Experimental results

By experiment, one obtains for Yb2S3 (R-3c, hexagonal axes, Z = 6, 293 K, diffraction) a unit cell volume of 714.1 Å³.